- V4Cu9Cl2O18 (P-1, Z = 1, diffraction): volume of the unit cell (measured) 442.1 Å³
- CdS (zincblende, F-43m, 8 atoms per cell): volume of the unit cell (measured) 198.5 Å³
- Cu (fcc, Fm-3m, 4 atoms per cell, 293 K): volume of the unit cell (measured) 46.66 Å³
- ThTeO (P4/nmm, 6 atoms per cell, 100 K, diffraction): volume of the unit cell (measured) 127.6 Å³
- Nd (α, close-packed hexagonal, P63/mmc, 4 atoms per cell): volume of the unit cell (measured) 136.7 Å³
- Sb2O3 (D6_1 (cubic), Fd-3m, 80 atoms per cell, diffraction): volume of the unit cell (measured) 1390 Å³
- BaYbSi4N7 (hexagonal BaYbSi4N7 type, P63mc, 26 atoms per cell, single crystal, single-crystal XRD): volume of the unit cell (measured) 309.3 Å³
- CaHCl (P4/nmm, Z = 2, diffraction): volume of the unit cell (measured) 101.8 Å³